According to r2SCAN, Y₂Ag₂In (space group P4/mbm) has a volume of 24 Å³ per atom.
At the r2SCAN level, LaRuPd2Al4 (space group R-3m) shows a resistivity times mean free path along worst axis of 41.7 ×10⁻¹⁶ Ω m².
At the HSE06 level, Ga₃AlN₃P (space group R3m) (biaxially strained by +1% in the (0001) plane) shows a calculated smallest direct gap of 0.987 eV.
According to r²SCAN+U and HSE06, SrMn(SeO₃)₂ (space group P2₁/c) has a highest polar longitudinal frequency of 831 cm-1.
According to r2SCAN, YFe₅B₂ (space group Immm) has an interband ε2 (3 eV) of 15 and an interband ε2 (5 eV) of 7.2.
At the r2SCAN level, LaPd₂Zn₁₀ (space group Fmmm) shows a colour CIELAB (L*) of 84, a colour CIELAB (a*) of 0.00, a colour CIELAB (b*) of 1 and a colour CIELAB (C*) of 1.
At the HSE06 level, Cd4ZnTe5 (space group R3m) shows a calculated band gap of 1.6 eV. Experimentally, Cd0.8Zn0.2Te (alloy, F-43m) has an optical gap of 1.57 eV (300 K, transmission cut-on energy, optical transmission).
At the r2SCAN level, Ba(BF₄)F (space group Pmn2₁) shows a hole mass (along c) of 10 m_e and a hole mass (along a) of 14 m_e.
At the GW (G₀W₀@r²SCAN) level, Mg3CdTe4 (space group P-43m) shows a calculated least direct gap of 3.39 eV, a quasiparticle weight at valence top of 0.78, a quasiparticle weight at conduction bottom of 0.81, a calculated band gap with spin-orbit coupling of 3.14 eV and a calculated least direct gap with spin-orbit coupling of 3.14 eV. Experiment gives Mg3CdTe4 (alloy, F-43m) a band gap of 2.8 eV (film).
At the r2SCAN level, Fe₂Al (space group I4/mmm) shows an absorption of a small sphere in water (400 to 700 nm) of 20 μm²/μm³ and an absorption of a small sphere in water (700 to 1350 nm) of 6.4 μm²/μm³.
At the HSE06 level, TiS₃ (space group Cmcm) shows a calculated least direct gap of 1.00 eV and a calculated band gap with spin-orbit coupling of 1.00 eV. When TiS3 (P21/m) is measured, the band gap is 0.9 eV (77 K, photocurrent spectroscopy).
According to HSE06, a Hf self-interstitial (Hfᵢ) in ordered Hf₀.₂₅Zr₀.₇₅O₂ (space group P1) (remark: further charges may be stable) has a transition level above valence band (+4/+3) of 3.84 eV, a transition level below conduction band (+4/+3) of 1.72 eV, a transition level above valence band (+3/+2) of 3.86 eV, a transition level below conduction band (+3/+2) of 1.70 eV, a transition level above valence band (+2/+1) of 4.10 eV and a transition level below conduction band (+2/+1) of 1.46 eV.
At the r2SCAN level, Y₈Ga₃Se₄S (space group R3̄m) shows a plasma frequency of 2.16 eV, a rms Fermi velocity of 3.97 ×10⁵ m/s, a resistivity times mean free path of 43.2 ×10⁻¹⁶ Ω m², a lowest plasma frequency of 2.02 eV, a highest plasma frequency of 2.23 eV and a resistivity times mean free path along best axis of 39.1 ×10⁻¹⁶ Ω m².
At the rev-vdW-DF2 level, Pb2ZnO2Cl2 (space group C2/m) (+3% biaxial strain in the (001) plane, other dimensions held) shows an energy relative to the unstrained cell of 12.56 meV/atom and a mean in-plane stress, positive in tension of 3.327 GPa.
According to r²SCAN+D3(BJ), YFClI (space group R3m) has a lowest optical phonon at the zone centre (negative if imaginary) of 89.42 cm⁻¹.
At the r²SCAN+rVV10 with HSE06 band edges level, a Ta (100) contact on MgPSe₃ (0001) (remark: this method failed a lab check: a barrier's change between two metals on one substrate) shows an electron barrier of 1.69 eV and a hole barrier of 1.31 eV.
According to r²SCAN+rVV10 with HSE06 band edges, Ge on As's site in As2TeSe2 (space group C2/m) (site 4i at 0.3 0 0.86) (remark: The perfect crystal gains by a distortion that a defect or a carrier set off in another calculation, so it is probably unstable at 0 K, and these numbers are for the undistorted form) has a relaxation energy (electron capture at charge 0) of 0.21 eV, a mean phonon energy (electron capture at charge 0) of 19 meV and a lower bound on the Huang Rhys factor (electron capture at charge 0) of 11.4.
According to r²SCAN+rVV10, Tl₁₀Hg₃Cl₁₆ (space group I4/m) has an elastic constant (C16) of 0.2 GPa.
According to r²SCAN+U, NiIrO₄ (space group P2/c) has an electron mass (at 3° from [10−1]) of 0.78 m_e and an electron mass (at 4° from [101]) of 3.8 m_e.
At the PET-MAD-S 1.6 (machine-learned potential) level, InAl₂AsSb₂ (space group Cm) shows a volume of 29 Å³ per atom.
At the r²SCAN+rVV10 level, Sr4Te2SeS (space group P2/m) shows an electrons per atom (filled shells, S 3p) of 5.4 and a band centre from the valence band top (filled shells, S 3p) of -1.94 eV.
At the HSE06 level, Li₃CrH₆ (space group R3̄c) shows a calculated band gap of 4.0 eV.
According to r²SCAN+rVV10, Cs2MgTiS4 (space group Fddd) has a mean Bader charge (Cs) of 0.84 e, a mean Bader charge (Mg) of 1.66 e, a mean Bader charge (Ti) of 1.78 e and a mean Bader charge (S) of -1.28 e.
At the r2SCAN level, the (101) surface of RhAuIn4 (space group P4/mmm) (11.1 Å film) shows a calculated band gap of 0.0 eV.